Computed values

Crystal, Space group, Case, experimental value, Functional, Remark, Result
C16H6O8Pb2, C2/m, "N on O's site, site 8j at 0.2 0.19 0.79", -, r2SCAN+rVV10 with HSE06 band edges, -, "zero-phonon line energy E_ZPL for capture of an electron by the defect with charge 0 1.81 eV; relaxation energy E_rel (electron capture, initial charge 0) 1.09 eV; mean energy of the phonons coupled to electron capture by a center of charge 0 58 meV; classical nonradiative multiphonon (NMP) barrier for electron capture in charge state 0 0.12 eV; free-to-bound emission peak (radiative electron capture, initial q = 0) 0.72 eV; PL FWHM (300 K, electron capture, initial charge 0) 0.66 eV"
trigonal MnAl2Te4, P-3m1, -, -, r2SCAN+rVV10, -, crystallographic density Dx 4.83 g cm⁻³; energy above the lowest-energy combination of other phases 29 meV/atom; cohesion energy 3.52 eV atom⁻¹
Fe2Co3Pt2Ni, I-4m2, -, -, HSE06, doubtful: it includes the strain energy of another functional's geometry, E_f -0.30 eV atom⁻¹
BaIrNiCu, R3m, -0.8% biaxial strain in the (0001) plane, -, HISS, -, calculated band-gap energy 0.00 eV
orthorhombic manganese diboride (MnB2), Pmmn, -, "MnB2 (P6/mmm): bulk modulus = 169.9 GPa (powder, X-ray diffraction in a diamond anvil cell)", r2SCAN, -, K0 248 GPa
monoclinic La6SiP2S3, C2/m, -, -, r2SCAN+rVV10, -, mean energy of the filled phosphorus 3p states measured from the Fermi level -2.47 eV; electron occupation of the 3p subshell per sulfur atom 4.6; mean energy of the filled sulfur 3p states measured from the Fermi level -4.23 eV
Sr2SCl2, C2/m, -, -, vdW-DF2, -, calculated band-gap energy 3.74 eV
RbSr(CO3)F, P-6m2, -, -, r2SCAN, signs depend on the cell's orientation, linear electrooptic coefficient r22 (electronic only) -1.37 pm/V